In experiments on Bi7 F11 O5 (C2), the band gap is 4.05 eV (UV-vis diffuse reflectance). PBE+D3 predicts that monoclinic Bi7 F11 O5 (C2, monoclinic) has a computed least direct gap of 3.97 eV.

r²SCAN gives orthorhombic La1 O7 Ta1 Y2 (Cmcm, orthorhombic) a hole mass (along a) of 0.98 m_e, a hole mass (along c) of 2.6 m_e and a hole mass (along b) of 3.6 m_e.

r²SCAN gives Ba3Au2Sn2 (C2/m) a states at Fermi level with spin-orbit coupling of 0.55 per eV per atom.

r²SCAN predicts that the (100) facet of orthorhombic Ag2 Cd1 S4 Si1 (Pna2$_{1}$, orthorhombic) has a surface ionization energy of 5.9 eV.

r²SCAN predicts that trigonal P1 S2 Y3 (P$\bar{3}$m1, trigonal) has a volume of 22 Å³/atom.

r2SCAN+rVV10 gives CsTbCdTe3 (Cmcm) an elastic constant (C44) of 8.5 GPa, an elastic constant (C55) of 18.2 GPa and an elastic constant (C66) of 15.0 GPa.

r2SCAN+rVV10 gives tetragonal Ca1 La5 Te8 (I$\bar{4}$, tetragonal) a nearest neighbours (Ca–Te) of 3.20 Å and a nearest neighbours (La–Te) of 3.25 Å.

rVV10 gives an isolated sheet of monoclinic ordered ZrSe$_{1.5}$Te$_{0.5}$ (C2/m, monoclinic) (thickness 1 layer) a density of states within about 0.2 eV of the Fermi level of 0.150 states/eV per atom.

rVV10 predicts that monoclinic Br6 Cd2 Sn1 (C2/m, monoclinic) has a volume of 31 Å³/atom.

r2SCAN+D4 gives orthorhombic Au1 Sb1 Se1 (Pca2$_{1}$, orthorhombic) a bulk modulus of 35 GPa.

r2SCAN+rVV10 predicts that rhombohedral As1 Cs1 Pb1 (R3m, rhombohedral) has a computed band gap of 0.7 eV.

r²SCAN gives orthorhombic Ba3 Ga1 Ge3 (Imm2, orthorhombic) a phonon-limited resistivity at 300 K of 130 μΩ cm.